Calculated properties

According to HSE06+D3, BTe3O3F15 (P63/m) (+3% biaxial strain in the (0001) plane, other dimensions held) has a m<sub>e</sub>* of 1.17 mₑ. According to HSE, ilmenite-type NiMnO<sub>3</sub> has a calculated direct band gap of 3.40 eV. As measured, NiMnO3 (rhombohedral, R-3) has a band gap of 2.2 eV (nanostructure, UV-visible absorption).